Computed values

[r²SCAN] trigonal Ti2RhSr3O9 (No. 164): on-site magnetic moment m_Rh = 0.49 μ_B
[r²SCAN] tetragonal CuFe2Ti3 (No. 123): on-site magnetic moment m_Fe = 1.64 μ_B, on-site magnetic moment m_Cu = -0.07 μ_B
[r2SCAN+U] LiCrSnF6 (P312): on-site magnetic moment m_Cr = 2.41 μ_B
[r²SCAN] tetragonal Co2USi2 (No. 139): on-site magnetic moment m_U = 2.07 μ_B, on-site magnetic moment m_Co = -1.06 μ_B
[r²SCAN] tetragonal Co4YCaP4 (No. 123): on-site magnetic moment m_Co = 0.80 μ_B
[r²SCAN] Sr3ZnRhO6 (R-3c): on-site magnetic moment m_Rh = 0.49 μ_B, on-site magnetic moment m_O = 0.06 μ_B; vs experiment: ordered moment = 0.7 μB (for Rh, by neutron diffraction, on a powder)
[r²SCAN] tetragonal NiCo4Cr (No. 123): on-site magnetic moment m_Cr = -0.09 μ_B, on-site magnetic moment m_Ni = 0.77 μ_B
[r2SCAN+U] monoclinic NpNaK2Br6 (No. 14): on-site magnetic moment m_Np = 3.78 μ_B
[r²SCAN] orthorhombic PdPu (No. 62): on-site magnetic moment m_Pu = 5.02 μ_B, on-site magnetic moment m_Pd = -0.04 μ_B
[r²SCAN] NaNpF6 (Fm-3m): on-site magnetic moment m_Np = 1.77 μ_B
[r²SCAN] hexagonal CaSr3Ba3 (No. 176): on-site magnetic moment m_Ca = -0.08 μ_B
[r²SCAN] monoclinic Pd6Ni2Ti (No. 12): on-site magnetic moment m_Ti = -0.16 μ_B, on-site magnetic moment m_Ni = 0.80 μ_B